Calculated properties

| compound | space group | system | functional | driving force to decompose in water at pH 7 and 1.23 V [eV per atom] | share of its atoms other than O and H that dissolve or leave as gas at pH 7 and 1.23 V [%] | volume of the solids with oxygen that it turns into at pH 7 and 1.23 V, over its own |
|---|---|---|---|---|---|---|
| CrSi23O48 | P1 | pH: 7 | a Pourbaix diagram (r2SCAN, with tabulated energies of ions and oxides) | 0.09 | 100 | 0.0 |